Formula; Symmetry; Functional; Result; measured
Co2MnSn; F-43m; r2SCAN; ΔEf 0.09 eV per atom; Co2MnSn (Fm-3m): formation enthalpy = -62.41 kJ/mol (powder, 298 K, high-temperature direct synthesis calorimetry)
WMoS4; Pmmn; r2SCAN+rVV10; compression modulus 56 GPa; -